Simulation summary

PBE gives Cs2SiP2 [No. 72] a cell volume per atom of 34.3 A^3/atom. Experiment gives Cs2SiP2 (Ibam) a volume of 32.66 Å³/atom (diffraction). SevenNet-l3i5 (machine-learned potential) predicts that Ti2FeCo [No. 123] has a bulk elastic modulus of 178 GPa. HSE06 predicts that PbZr(PO4)2 [No. 119] has a calculated VBM–CBM gap of 2.92 eV. r²SCAN predicts that LiIr3 [Imm2] has a theoretical density of 17.82 g/cm3, an E_compound − E_competing phases of -43 meV per atom, a cohesive energy E_c of 5.94 eV per atom and a density of states at the Fermi level of 0.66 per eV per atom. PET-OMat-S (machine-learned potential) gives AlBN2 [P3m1] (+2.4% biaxial strain in the (10-10) plane) an energy relative to the unstrained structure of 14.80 meV per atom and an average in-plane stress (tensile positive) of 11.73 GPa. r²SCAN predicts that chromatite (calcium chromate) has a heat of formation of -2.53 eV per atom. Experiment gives CaCrO4 (I41/amd) a formation enthalpy of -1379 kJ/mol (298.15 K). PBEsol against the same mixture gives UMnSbN [P4/nmm] (compare: mixture) a PBEsol energy relative to the mixture of competing phases of 70 meV per atom. r²SCAN gives K2AuAs [No. 15] a total magnetic moment per atom of 0.00 μB/atom. PBE+D3 gives antifluorite rubidium selenide (at 2 GPa) an electron effective mass m* of 0.31 m_0. LDA gives B2AsSb [P-4m2] a cell volume per atom of 15.2 A^3/atom. r2SCAN+rVV10 predicts that NaGe2Si4 [No. 63] has a heat of formation of 0.04 eV per atom. r2SCAN+U predicts that TlSr2CoO5 [No. 123] has a total magnetic moment per atom of 0.00 μB/atom. r²SCAN gives CsSCN (cesium thiocyanate) [No. 8] a theoretical density of 2.87 g/cm3 and a cohesive energy E_c of 4.54 eV per atom. In the lab, CsSCN (orthorhombic, Pnma) shows a density of 2.98 g/cm³. r²SCAN predicts that TiCrBeB2 [No. 136] (NM calculation) has a G-modulus of 162 GPa and a Young's modulus of elasticity of 394 GPa. r²SCAN gives Li3Mn2NiP3 [No. 129] a cell volume per atom of 15.0 A^3/atom. LDA gives A15 V3Ir [No. 223] (remark: doubtful) a DOS within ~0.2 eV of E_F of 0.718 states/eV per atom. r²SCAN gives LaCuSi [No. 194] a theoretical density of 5.95 g/cm3, an E_compound − E_competing phases of -42 meV per atom, a cohesive energy E_c of 4.84 eV per atom and a density of states at the Fermi level of 0.25 per eV per atom. PBEsol predicts that PbCdSe2 [No. 166] (remark: doubtful) has a mean electronic dielectric constant ε_∞ of 16.58, a lattice thermal conductivity (κ_xx + κ_yy + κ_zz)/3 at 300 K of 1.266 W/m·K, a κ_lat ⊥ c at 300 K of 1.211 W/m·K, a c-axis phonon thermal conductivity κ_ph at T = 300 K of 1.375 W/m·K, an average κ_L at 300 K (isotopically pure) of 1.269 W/m·K and a directionally averaged long-wavelength refractive index of 4.072. r²SCAN predicts that KCu2ClF5 [No. 9] has a theoretical density of 3.41 g/cm3, an E_compound − E_competing phases of 59 meV per atom and a cohesive energy E_c of 3.48 eV per atom. r2SCAN+D4 gives C8O4Se2 [No. 58] a total magnetic moment per atom of 0.00 μB/atom. r²SCAN gives AgMn2FeTe4 [No. 17] a theoretical density of 5.35 g/cm3 and a cohesive energy E_c of 3.21 eV per atom. r2SCAN+D4 with independent particles and HSE06's gap, at 589 nm predicts that LiLaP2Se6 [No. 146] (gap: HSE06, wavelength: 589, thickness: 500) has an index of refraction at 589 nm of 2.76 and a 589 nm birefringence of 0.441. r²SCAN gives B2NAs [No. 115] a unit cell dimension a of 2.991 Å, a length of lattice vector c of 4.280 Å, a theoretical density of 4.795 g/cm3, a mean nearest-neighbour (NN) spacing of 1.783 Å, a shortest bond length from As to its first coordination sphere of 1.976 Å and a d_max from As to its first coordination shell of 1.976 Å. r²SCAN predicts that RbW3O8 [No. 164] has a theoretical density of 5.84 g/cm3, an E_compound − E_competing phases of 153 meV per atom and a cohesive energy E_c of 6.10 eV per atom.